First-principles data

With r2SCAN, we obtain for Al<sub>2</sub>Cu<sub>6</sub>B [Fm-3m] a volume of 11.9 Å³/atom.
With r2SCAN, we obtain for ZnPtRh<sub>2</sub>Sc<sub>4</sub> [R-3m] a volume of 17.3 Å³/atom.
With r2SCAN, we obtain for polar Dion–Jacobson phase Nb<sub>2</sub>NdCsO<sub>7</sub> a volume of 15.3 Å³/atom. Experiment gives it a volume of 15.13 Å³/atom (diffraction).
Calculations on Sn<sub>2</sub>Mn<sub>2</sub>Y [I4/mmm] with HSE06 (remark: not the ground state) yield a volume of 23.1 Å³/atom.
Calculations on Pd<sub>35</sub>Hf<sub>7</sub>Te<sub>12</sub> [Cmmm] with r2SCAN yield a volume of 19.8 Å³/atom.
Calculations on GaIn<sub>6</sub>As<sub>6</sub>Sb [R3m] (+2.4% equibiaxial strain in (0001)) with r2SCAN yield a volume of 29.6 Å³/atom.
With r2SCAN, we obtain for PdAg<sub>3</sub>F<sub>8</sub> [R-3m] a volume of 13.7 Å³/atom.
With N12, we obtain for MgGe<sub>2</sub>O<sub>5</sub> [C2/c] a volume of 11.1 Å³/atom.
Calculations on SiAs (silicon monoarsenide) [R3m] with HSE06+D3(BJ) yield a volume of 21.4 Å³/atom.
With r2SCAN, we obtain for Al<sub>2</sub>InY<sub>2</sub> [P4/mbm] a volume of 23.7 Å³/atom.
Calculations on ZnKSb [P-6m2] with PBEsol yield a volume of 30.4 Å³/atom. Experimentally, ZnKSb (P63/mmc) has a volume of 31.24 Å³/atom (diffraction).
Calculations on Al<sub>4</sub>NiCuRu<sub>2</sub> [P4mm] with r2SCAN yield a volume of 12.9 Å³/atom.
Calculations on W<sub>2</sub>ZnLa<sub>2</sub>Sr<sub>2</sub>O<sub>12</sub> [R-3m] with r2SCAN yield a volume of 12.8 Å³/atom.
Calculations on AlRuNbMg [F-43m] with N12 yield a volume of 15.4 Å³/atom.
With r2SCAN, we obtain for PdHf<sub>6</sub>Sb<sub>2</sub> [P-62m] a volume of 21.1 Å³/atom.
Calculations on RhCo<sub>2</sub>Fe [I-4m2] with PBEsol yield a volume of 11.5 Å³/atom.
Calculations on Ti2GeO6 [P321] with r2SCAN yield a volume of 10.0 Å³/atom.
Calculations on Al2In2N2PAs [Pmm2] with r2SCAN yield a volume of 17.8 Å³/atom.
With LDA, we obtain for Zn<sub>5</sub>MgS<sub>3</sub>Se<sub>3</sub> [P3m1] a volume of 20.9 Å³/atom.
Calculations on NiYb [Pnma] with PBEsol yield a volume of 19.0 Å³/atom.
Calculations on InIr<sub>2</sub>Y [P6<sub>3</sub>/mmc] (uniaxially strained by +3% along [1-100]) with r2SCAN yield a volume of 19.9 Å³/atom.
Calculations on ordered InAs<sub>0.25</sub>P<sub>0.75</sub> [Amm2] with r2SCAN+rVV10 yield a volume of 26.1 Å³/atom.
Calculations on SnTbCsI<sub>6</sub> [P312] with r2SCAN+rVV10 yield a volume of 49.3 Å³/atom.
Calculations on C5H10Cl2O2 [Cc] with r2SCAN+rVV10 yield a volume of 9.5 Å³/atom. In the lab, it shows a volume of 10.11 Å³/atom (140 K, diffraction).
Calculations on CsGd2Ag3Se5 [Cmcm] with r2SCAN+rVV10 yield a volume of 26.3 Å³/atom. In experiments on it, the volume is 26.35 Å³/atom (diffraction).
Calculations on RhLaC<sub>2</sub> [P4<sub>1</sub>] with HSE06 yield a volume of 15.0 Å³/atom.
Calculations on ZnPt<sub>2</sub>TiCa [I-4m2] with r2SCAN yield a volume of 19.1 Å³/atom.
With rMS-RPBEl, we obtain for TaMo3 [Fm-3m] a volume of 16.1 Å³/atom.
Calculations on Au3InSn [P21/m] with r2SCAN yield a volume of 21.3 Å³/atom.
Calculations on InCu<sub>3</sub>SrS<sub>4</sub> [Ama2] with PBEsol yield a volume of 19.7 Å³/atom.
Calculations on Ti<sub>4</sub>LuCa<sub>3</sub>O<sub>12</sub> [Pm] with r2SCAN+U yield a volume of 11.2 Å³/atom.
Calculations on TiTa<sub>2</sub>Ge [Cmcm] with PBEsol yield a volume of 16.3 Å³/atom.